Simulation summary

1. Sc2Nb3C4 in #12: r²SCAN E_above_hull 18 meV atom⁻¹, cohesive energy 7.17 eV/atom, density of states at the Fermi energy 0.34 per eV per atom, unrenormalized Sommerfeld coefficient γ0 7.29 mJ/(mol K²), density ρ 5.94 g/cm³
2. La6GaTe5 in #12: r²SCAN+rVV10 E_above_hull 0.0 meV atom⁻¹, cohesive energy 5.09 eV/atom, density of states at the Fermi energy 0.50 per eV per atom, unrenormalized Sommerfeld coefficient γ0 14.0 mJ/(mol K²), density ρ 6.36 g/cm³, ΔEf with SOC -1.676 eV/atom
3. Mg2Zr3N5 in #139: r²SCAN, harmonic ratio of upper to lower edge energy of the lowest-energy phonon gap with the r2SCAN meta-GGA (taken as 1 if gapless) 1, r2SCAN zero-point vibrational energy 67.1 meV atom⁻¹, vibrational entropy S_vib at 298 K (r2SCAN) 169 J/(mol K)
4. K3Zn2O4 in #15: r²SCAN E_above_hull 53 meV atom⁻¹, cohesive energy 3.29 eV/atom, density of states at the Fermi energy 0.55 per eV per atom, unrenormalized Sommerfeld coefficient γ0 11.61 mJ/(mol K²), density ρ 3.57 g/cm³
5. CaPdAu2Ga4 in #166: r²SCAN E_above_hull 130 meV atom⁻¹, cohesive energy 3.48 eV/atom, density of states at the Fermi energy 0.38 per eV per atom, unrenormalized Sommerfeld coefficient γ0 7.28 mJ/(mol K²), density ρ 8.75 g/cm³, ΔEf with SOC -0.436 eV/atom
6. Zr2Ir3Ge in #166: r²SCAN E_above_hull 92 meV atom⁻¹, cohesive energy 6.93 eV/atom, density of states at the Fermi energy 0.46 per eV per atom, unrenormalized Sommerfeld coefficient γ0 6.54 mJ/(mol K²), density ρ 13.88 g/cm³, ΔEf with SOC -0.821 eV/atom
7. La2Pt4CuZn3 in #115: r²SCAN E_above_hull 40 meV atom⁻¹, cohesive energy 4.71 eV/atom, density of states at the Fermi energy 0.41 per eV per atom, unrenormalized Sommerfeld coefficient γ0 9.7 mJ/(mol K²), density ρ 11.58 g/cm³, ΔEf with SOC -0.798 eV/atom
8. NbO in R-3m, on the lattice of VO: PBEsol+DMFT γ 1.886 mJ/(mol K²) [experimental value: unstrained NbO (ordered defect NaCl, Pm-3m): Sommerfeld coefficient 2.48 mJ/(mol K²)]
9. La2CuZn4Ge3 in #115: r²SCAN E_above_hull 40 meV atom⁻¹, cohesive energy 3.45 eV/atom, density of states at the Fermi energy 0.17 per eV per atom, unrenormalized Sommerfeld coefficient γ0 4.1 mJ/(mol K²), density ρ 7.15 g/cm³
10. Hf3ZrO in Pm-3m: r²SCAN E_above_hull 88 meV atom⁻¹, cohesive energy 6.64 eV/atom, density of states at the Fermi energy 0.63 per eV per atom, unrenormalized Sommerfeld coefficient γ0 7.35 mJ/(mol K²), density ρ 11.63 g/cm³, ΔEf with SOC -1.112 eV/atom
11. Pd3Ag in #166: PBEsol+DMFT γ 12.248 mJ/(mol K²)
12. CrFeAl in I4mm: r²SCAN E_above_hull 185 meV atom⁻¹, cohesive energy 3.93 eV/atom, density of states at the Fermi energy 0.67 per eV per atom, unrenormalized Sommerfeld coefficient γ0 4.74 mJ/(mol K²), density ρ 5.91 g/cm³
13. Na2Pr4O2Cl9 in #11: r²SCAN heat capacity at constant volume (50 K) 136 J/(mol K), heat capacity at constant volume (100 K) 272 J/(mol K), heat capacity at constant volume (200 K) 366 J/(mol K), heat capacity at constant volume (298 K) 394 J/(mol K), heat capacity at constant volume (600 K) 416 J/(mol K), heat capacity at constant volume (1000 K) 422 J/(mol K)
14. La4Al3Si in #25: r²SCAN E_above_hull 33 meV atom⁻¹, cohesive energy 4.43 eV/atom, density of states at the Fermi energy 0.70 per eV per atom, unrenormalized Sommerfeld coefficient γ0 13.12 mJ/(mol K²), density ρ 4.79 g/cm³
15. LaTi2InC in #123, using the LaTi2AlC cell parameters: PBEsol+DMFT γ 21.145 mJ/(mol K²)
16. AmI2 in #14: r²SCAN+rVV10 phonon entropy at 50 K 42.6 J/(mol K), phonon entropy at 100 K 85.2 J/(mol K), phonon entropy at 200 K 134.4 J/(mol K), phonon entropy at 298 K 163.8 J/(mol K), phonon entropy at 600 K 216.0 J/(mol K), phonon entropy at 1000 K 254.1 J/(mol K)
17. BeZnSn2As4 in I-42m: first-order quasi-harmonic phonons in HSE06 (with r²SCAN's k-mesh correction) orientationally averaged CLTE at room temperature calculated with HSE06 6.3 ppm/K, linear expansion coefficient α averaged over 300–1000 K with the HSE06 hybrid functional 7.1 ppm/K, thermodynamic Grüneisen parameter at room temperature calculated with the HSE06 hybrid functional 0.78, HSE06 thermal pressure coefficient at room temperature 1.22 MPa/K, Reuss bound on the bulk modulus at room temperature calculated with the HSE06 hybrid functional 64.0 GPa, isobaric molar heat capacity at room temperature using the HSE06 hybrid functional 182.4 J/(mol K)
18. HfTiNb2C4 in P2/m: r²SCAN E_above_hull 20 meV atom⁻¹, cohesive energy 7.64 eV/atom, density of states at the Fermi energy 0.31 per eV per atom, unrenormalized Sommerfeld coefficient γ0 5.76 mJ/(mol K²), density ρ 8.46 g/cm³, ΔEf with SOC -0.844 eV/atom
19. Tb2Au2In in #127: r²SCAN (remark: 4f levels left out) E_above_hull 0.0 meV atom⁻¹, density of states at the Fermi energy 0.64 per eV per atom, unrenormalized Sommerfeld coefficient γ0 7.55 mJ/(mol K²), density ρ 11.72 g/cm³, ΔEf with SOC -0.936 eV/atom
20. Ca2Ag2Ge in #15: r²SCAN E_above_hull 55 meV atom⁻¹, cohesive energy 3.18 eV/atom, density of states at the Fermi energy 0.19 per eV per atom, unrenormalized Sommerfeld coefficient γ0 2.30 mJ/(mol K²), density ρ 5.37 g/cm³
21. CrFeB2 in Amm2: PBEsol+DMFT γ 47.64 mJ/(mol K²)
22. TiAuZn4 in #191, using the ZrAuZn4 cell parameters: PBEsol+DMFT γ 9.996 mJ/(mol K²)
23. Mn3Si in #223, under an applied pressure of 4 GPa: PBEsol+DMFT γ 31.664 mJ/(mol K²) [experimental value: Mn3Si (Fm-3m): Sommerfeld coefficient 68.8 mJ/(mol K²) (roughly, at low temperatures, from the heat capacity, on a polycrystal)]
24. NiMnTeS in R3m: r²SCAN+rVV10 phonon entropy at 50 K 18.4 J/(mol K), phonon entropy at 100 K 49.2 J/(mol K), phonon entropy at 200 K 101.2 J/(mol K), phonon entropy at 298 K 136.8 J/(mol K), phonon entropy at 600 K 204.0 J/(mol K), phonon entropy at 1000 K 254.4 J/(mol K)
25. Sr3P in R-3m: r²SCAN+rVV10 E_above_hull 75 meV atom⁻¹, cohesive energy 3.08 eV/atom, density of states at the Fermi energy 0.47 per eV per atom, unrenormalized Sommerfeld coefficient γ0 4.48 mJ/(mol K²), density ρ 2.66 g/cm³
26. Na3Sn2ClF6 in R-3c: r²SCAN heat capacity at constant volume (50 K) 80 J/(mol K), heat capacity at constant volume (100 K) 164 J/(mol K), heat capacity at constant volume (200 K) 242 J/(mol K), heat capacity at constant volume (298 K) 270 J/(mol K), heat capacity at constant volume (600 K) 292 J/(mol K), heat capacity at constant volume (1000 K) 296 J/(mol K)
27. Sc5Pd4Ag in #123: r²SCAN E_above_hull 1 meV atom⁻¹, cohesive energy 4.72 eV/atom, density of states at the Fermi energy 0.67 per eV per atom, unrenormalized Sommerfeld coefficient γ0 15.9 mJ/(mol K²), density ρ 6.90 g/cm³
28. BaTe in #194: r²SCAN lowest q = 0 optical phonon frequency ν_opt (minus sign if imaginary) 64.85 cm^-1, mean coefficient of linear thermal expansion at room temperature 15.73 ppm/K, linear thermal expansivity normal to the c-axis at room temperature 15.76 ppm/K, c-axis coefficient of thermal expansion (CTE) at room temperature 15.68 ppm/K, Gruneisen gamma at room temperature 1.477, Cp at room temperature 50.26 J/(mol K)
29. Mn2TiO6 in P-31m: r²SCAN+U heat capacity at constant volume (50 K) 7.2 J/(mol K), heat capacity at constant volume (100 K) 40.5 J/(mol K), heat capacity at constant volume (200 K) 114.3 J/(mol K), heat capacity at constant volume (298 K) 158.4 J/(mol K), heat capacity at constant volume (600 K) 204.3 J/(mol K), heat capacity at constant volume (1000 K) 216.9 J/(mol K)
30. CaSn2Sb in #123: r²SCAN+rVV10 E_above_hull 123 meV atom⁻¹, cohesive energy 3.41 eV/atom, density of states at the Fermi energy 0.49 per eV per atom, unrenormalized Sommerfeld coefficient γ0 4.64 mJ/(mol K²), density ρ 6.21 g/cm³, ΔEf with SOC -0.421 eV/atom
31. Ce2CoIn8 in #123: r²SCAN E_above_hull 0.0 meV atom⁻¹, cohesive energy 3.31 eV/atom, density of states at the Fermi energy 0.51 per eV per atom, unrenormalized Sommerfeld coefficient γ0 13.3 mJ/(mol K²), density ρ 7.87 g/cm³ [experimental value: Sommerfeld coefficient 1000 mJ/(mol K²) (a lower bound, at 2 K, by relaxation calorimetry, on a single crystal)]
32. La4CuAg3 in #123: r²SCAN E_above_hull 21 meV atom⁻¹, cohesive energy 3.75 eV/atom, density of states at the Fermi energy 0.79 per eV per atom, unrenormalized Sommerfeld coefficient γ0 14.96 mJ/(mol K²), density ρ 7.29 g/cm³